DFT results

When ZnIn$_2$SeS$_3$ [P1] is calculated with DFT-HSE06, the clamped-ion dielectric permittivity ε(∞) is 5.64, the refractive index n is 2.38, the birefringence δ is 0.018, the reflectivity below the band gap is 0.166 and the high-frequency polarizability α$_∞$ is 24.8 Å³ per formula unit.

When strontium lutetium oxide (SrLu$_2$O$_4$) [Cmcm] is calculated with DFT-HSE06, the theoretical E$_g$ (direct) is 4.81 eV, the theoretical band gap with SOC is 4.68 eV and the theoretical E$_g$^dir (with SOC) is 4.79 eV.

When Na2BaMn(PO4)2 [P-3m1] is calculated with DFT-HSE06, the magnitude of the largest Mn magnetic moment within atomic spheres is 4.27 μ_B.

We ran HSE06 + SOC on hole transport in sodium aluminium diphosphate (NaAlP$_2$O$_7$) [P2$_1$/c] and found that its S (600 K, doping 1e+18 cm⁻³) is 738 μV/K, its S (600 K, doping 1e+19 cm⁻³) is 540 μV/K, its S (600 K, doping 1e+20 cm⁻³) is 341 μV/K and its S (600 K, doping 1e+21 cm⁻³) is 144 μV/K.

We ran DFT-r2SCAN on Ca3Ag2Ga4 [C2/m] and found that its 46 component of the elastic stiffness tensor in Voigt notation is -4.9 GPa.

When the (01$\bar{1}$3) face of TbAl$_2$Ge$_2$ [P$\bar{3}$m1] is calculated with DFT-r2SCAN, the surface energy γ is 0.77 J m⁻².

When C$_6$H$_8$K$_2$O$_8$ [P2$_1$/c] is calculated with r2SCAN+rVV10, the 11 component of the elastic stiffness tensor in Voigt notation is 46.8 GPa, the 12 component of the elastic stiffness tensor in Voigt notation is 8.6 GPa, the 13 component of the elastic stiffness tensor in Voigt notation is 21.4 GPa, the 22 component of the elastic stiffness tensor in Voigt notation is 51.3 GPa, the 23 component of the elastic stiffness tensor in Voigt notation is 31.3 GPa and the 33 component of the elastic stiffness tensor in Voigt notation is 67.9 GPa.

When Mg$_{30}$MnFeO$_{32}$ [P4/mmm] is calculated with r2SCAN+U, the ab-plane effective electron mass is 17 m₀ and the electron m* (∥ c) is 9.2 m₀.

We ran r2SCAN+rVV10 on BiZnO2F [P4mm] (at 300 K) and found that its a-axis phonon thermal conductivity κ$_{ph}$ is 5.6 W/mK, its phonon thermal conductivity along b is 5.6 W/mK and its lattice thermal conductivity along [001] is 2.1 W/mK.

We ran HSE06 + SOC on electron carriers in kesterite-type Cu$_2$ZnGeTe$_4$ and found that its S (600 K, doping 1e+18 cm⁻³) is -284 μV/K, its S (600 K, doping 1e+19 cm⁻³) is -281 μV/K, its S (600 K, doping 1e+20 cm⁻³) is -125 μV/K and its S (600 K, doping 1e+21 cm⁻³) is -60 μV/K.

When Ta$_2$Nb$_2$Pt [Cm] (+3.6% strain along [010], no Poisson relaxation) is calculated with HISS, the near-Fermi-level density of states (DOS, window half-width ≈ 0.2 eV) is 0.582 states/eV per atom, the E$_{strain}$ is 20.05 meV atom⁻¹ and the uniaxial stress (+ tensile, − compressive) is 10.22 GPa.

We ran DFT-r2SCAN on Sr$_2$CuZn [R3m] (remark: without LO-TO splitting) and found that its maximum zone-center phonon frequency (no LO-TO splitting) is 168 cm-1.

When Ba$_2$MgS$_3$ [Pnma] (at T = 300 K) is calculated with r2SCAN+rVV10, the frequency ω at which the normalized cumulative κ$_L$ of 100 nm grains reaches 50% is 50 cm-1 and the frequency ω at which the normalized cumulative κ$_L$ of 100 nm grains reaches 90% is 164 cm-1.

We ran DFT-r2SCAN on La$_2$TeO$_5$ [P2$_1$/c] and found that its 46 component of the elastic stiffness tensor in Voigt notation is -3.4 GPa.

We ran r2SCAN+U on chromium metaphosphate (CrP$_3$O$_9$) [C2/c] and found that its atomic volume is 12.3 Å³/atom. Experiment gives CrP3O9 (Cc) a volume of 11.86 Å³/atom (293 K, diffraction).

When Tc$_2$Br$_3$F$_3$ [P2/c] is calculated with r2SCAN+rVV10, the electric field gradient V$_{zz}$ at Tc is 18.2 ×10²¹ V/m², the technetium electric field gradient (EFG) asymmetry parameter is 0.16, the abs(C$_Q$) for Tc is 56.7 MHz and the highest NQR transition frequency for Tc is 9.43 MHz.

We ran r2SCAN+rVV10 on calcium diantimonide (CaSb$_2$) [Cmcm] and found that its (ρλ)_max (worst transport axis) is 103 ×10⁻¹⁶ Ω m².

When Ge(SeO$_3$)$_2$ [Pa$\bar{3}$] is calculated with DFT-r2SCAN, the electric field gradient V$_{zz}$ at O is 14.9 ×10²¹ V/m², the oxygen electric field gradient (EFG) asymmetry parameter is 0.48, the abs(C$_Q$) for O is 9.23 MHz and the highest NQR transition frequency for O is 2.66 MHz.

When TlCdIBr$_2$ [P2$_1$/m] is calculated with r2SCAN+rVV10, the electron effective mass at 16° from c* is 0.35 m₀, the electron effective mass along the b axis is 0.69 m₀ and the electron m* at 16° relative to the a axis is 0.78 m₀.

When La2Pd4Pt2B [I4/mmm] is calculated with DFT-r2SCAN (remark: elastically unstable), the 11 component of the elastic stiffness tensor in Voigt notation is 121 GPa, the 12 component of the elastic stiffness tensor in Voigt notation is 180 GPa, the 13 component of the elastic stiffness tensor in Voigt notation is 109 GPa, the 33 component of the elastic stiffness tensor in Voigt notation is 180 GPa, the 44 component of the elastic stiffness tensor in Voigt notation is -1.2 GPa and the 66 component of the elastic stiffness tensor in Voigt notation is 23.1 GPa.

When TaWS2Te2 [P3m1] (-2.4% biaxial strain in the (0001) plane) is calculated with r2SCAN+D3(BJ), the atomic volume is 21.2 Å³/atom.

We ran r2SCAN shifted to the HSE06 gap on Sr$_3$Tc$_2$O$_7$ [I4/mmm] and found that its long-wavelength refractive index is 2.33, its clamped-ion dielectric permittivity ε(∞) is 5.43, its n(589 nm) is 2.50, its long-wavelength birefringence is 0.117, its birefringence value (Δn) at λ = 589 nm is 0.193 and its Abbe number V$_d$ is 8.6.

When Sc$_2$CoIn$_8$ [P4/mmm] is calculated with r2SCAN, from the Fermi surface, the average plasma frequency is 4.24 eV.

When LaPbO$_2$Cl [P2$_1$/m] is calculated with DFT-HSE06, the theoretical bandgap energy is 4.24 eV.

When Na$_3$Y$_2$MnSe$_6$ [C2/m] is calculated with DFT-r2SCAN, the density of states at the Fermi level is 0.16 per eV per atom.

When Ge$_2$TeS$_2$ [Cc] (at T = 300 K) is calculated with r2SCAN+rVV10, the κ$_L$ along a in a single 100 nm grain is 0.59 W/mK, the b-axis lattice thermal conductivity of a single 100 nm grain is 0.66 W/mK and the c-axis κ$_{ph}$ within one 100 nm crystallite is 0.57 W/mK.

When RuPt5 [C2/m] is calculated with DFT-HSE06, the wavenumber of the lowest-lying optical phonon at the Brillouin zone centre (negative if imaginary) is 80.92 cm-1.

We ran SevenNet-l3i5 (machine-learned potential) on Er$_2$AsO$_2$ [I4/mmm] and found that its formation energy per atom is -2.74 eV/atom.

We ran DFT-HSE06 on AuGaCr$_4$S$_8$ [F$\bar{4}$3m] and found that its theoretical bandgap energy is 1.55 eV.

When HfTiSe$_3$ [Pnma] (spin-unpolarized) is calculated with r2SCAN+rVV10, the ρ$_{calc}$ is 7.22 g/cm³, the E$_{coh}$ is 5.36 eV/atom and the Fermi-level density of states is 0.86 per eV per atom.

When H$_\text{O}$ (4-fold site) in hexagonal gadolinium oxide [P$\bar{3}$m1] (substitution level 1/18) is calculated with DFT-PBEsol, the lattice constant a is 3.699 angstrom, the cell length c is 5.844 angstrom, the average distance from the dopant site to its 4 nearest neighbors is 2.307 angstrom and the volume change per atom is -0.015 %.

We ran DFT-r2SCAN on Ca$_8$Au$_2$In [C2/m] and found that its atomic volume is 32.4 Å³/atom.